Computed values

cubic Cu<sub>3</sub>AgI<sub>4</sub> (P-43m, #215) by PET-OMAD-S (machine-learned potential) -> mean linear thermal expansion coefficient at 300 K 11.03 10⁻⁶/K, mean Grüneisen parameter at 300 K 1.006, heat capacity at constant pressure at 300 K 196.88 J/(mol K), entropy at 298.15 K 377.60 J/(mol K)
LuCuSi (P63mc) by PBEsol, quasi-harmonic to first order, at constant pressure, with the electrons' part, if any -> heat capacity at constant pressure at 300 K by PBEsol 71.1 J/(mol K)
zirconium carbosulfide MAX phase (Zr2CS) by PBEsol, harmonic -> ratio of the lowest phonon gap's upper edge to its lower (1 if there is no gap) by PBEsol 1.49, zero-point energy by PBEsol 57.8 meV per atom, vibrational entropy at 298 K by PBEsol 81.6 J/(mol K)
tetragonal LaPt<sub>2</sub>Si<sub>2</sub> (P4/nmm, #129) by PBEsol, harmonic -> ratio of the lowest phonon gap's upper edge to its lower (1 if there is no gap) by PBEsol 1.8, zero-point energy by PBEsol 33.5 meV per atom, vibrational entropy at 298 K by PBEsol 172.0 J/(mol K)
monoclinic aluminum antimonate (AlSbO4) (P2/c, #13) by r2SCAN, harmonic -> ratio of the lowest phonon gap's upper edge to its lower (1 if there is no gap) by r2SCAN 1, zero-point energy by r2SCAN 84.6 meV per atom, vibrational entropy at 298 K by r2SCAN 78.6 J/(mol K)
Sr2CuWO6 (I4/m) by PBEsol, harmonic -> vibrational entropy at 298 K by PBEsol 240 J/(mol K), lowest phonon among the waves that double the cell (negative if imaginary) by PBEsol 62 cm⁻¹, highest phonon at Γ without the LO shift by PBEsol 816 cm⁻¹, mean phonon frequency by PBEsol 302 cm⁻¹, zero-point energy by PBEsol 56.2 meV per atom, ratio of the lowest phonon gap's upper edge to its lower (1 if there is no gap) by PBEsol 1.19; vs experimental value: highest zone-centre phonon = 857 cm⁻¹ (polycrystal, 295 K, Raman)
delafossite cuprous aluminate (CuAlO2) (R-3m, #166), 4 GPa by PET-OMAD-S (machine-learned potential) -> lowest optical phonon at the zone centre (negative if imaginary) 139.8 cm⁻¹, mean linear thermal expansion coefficient at 300 K 6.016 10⁻⁶/K, thermal expansion coefficient across the c axis at 300 K 9.763 10⁻⁶/K, thermal expansion coefficient along the c axis at 300 K -1.478 10⁻⁶/K, mean Grüneisen parameter at 300 K 1.131, heat capacity at constant pressure at 300 K 70.60 J/(mol K); vs experimental value: CuAlO2 (delafossite, R-3m) at ambient pressure: linear thermal expansion coefficient = 4.1 10⁻⁶/K (along c), linear thermal expansion coefficient = 11.2 10⁻⁶/K (along a, 298 to 1273 K)
trigonal NaVMoO<sub>6</sub> (P3, #143) by PBEsol, harmonic -> ratio of the lowest phonon gap's upper edge to its lower (1 if there is no gap) by PBEsol 1.03, zero-point energy by PBEsol 71.4 meV per atom, vibrational entropy at 298 K by PBEsol 178.2 J/(mol K)
tetragonal beryllium phosphide (Be3P2) (P4<sub>2</sub>/nmc, #137) by a learned potential, harmonic, at constant volume, on a structure that the potential relaxed and DFT didn't -> harmonic heat capacity at 298 K by a learned potential 93.0 J/(mol K)
tetragonal BaAgSF (P4/nmm, #129) by GGA-PBEsol -> lowest optical phonon at the zone centre (negative if imaginary) 49.55 cm⁻¹, mean linear thermal expansion coefficient at 300 K 20.67 10⁻⁶/K, mean Grüneisen parameter at 300 K 1.955, heat capacity at constant pressure at 300 K 98.04 J/(mol K), entropy at 298.15 K 150.60 J/(mol K)
orthorhombic CoFeO<sub>4</sub> (Cmmm, #65) by PBEsol, harmonic, at constant volume -> harmonic heat capacity at 298 K by PBEsol 102.0 J/(mol K)
orthorhombic LaRh<sub>5</sub>Pd<sub>2</sub>In<sub>9</sub> (Amm2, #38) by a learned potential, quasi-harmonic to first order, at constant pressure, on a structure that the potential relaxed and DFT didn't -> heat capacity at constant pressure at 300 K by a learned potential 418 J/(mol K)